Computed values

When beta-SrAl$_{2}$O$_{4}$ [P6$_{3}$] is calculated with r²SCAN, the E$_{form}$ is -3.32 eV/atom. In the lab, SrAl2O4 (P21) shows a formation enthalpy of -2325 kJ/mol (298 K, Barin's thermochemical tables).